First-principles data

GGA-PBEsol run on IrIn6 in P4/mmm, at 1 GPa finished: theoretical band gap Eg = 0.00 eV
HSE run on Sc5AgS8 in F-43m, +0.5% biaxial strain in the (111) plane finished: theoretical band gap Eg = 2.44 eV
rev-vdW-DF2 run on 3R-WS2 in R3m finished: theoretical band gap Eg = 0.99 eV; vs measured: optical gap 2.07 eV (3R)
evGW@r²SCAN run on ordered Cs0.5Rb2.5AuBr2 in C2/m, -1.5% biaxial strain in the (001) plane, other dimensions held finished: theoretical band gap Eg = 5.97 eV
TPSSh run on YCuSe2 in Pnma finished: theoretical band gap Eg = 1.99 eV
r²SCAN run on TlO2 in I4/mmm finished: theoretical band gap Eg = 0.00 eV
rVV10 run on As2Te3 in C2/m (remark: doubtful: the gap is so narrow that the bands may be crossed or inverted) finished: theoretical band gap Eg = 0.12 eV; vs measured: As2Te3 (amorphous): optical gap 0.87 eV
GW (G0W0@LDA) run on cubic CsCdCl3 in Pm-3m finished: theoretical band gap Eg = 3.58 eV; vs measured: CsCdCl3 (P63/mmc): optical gap 4.75 eV (optical absorption)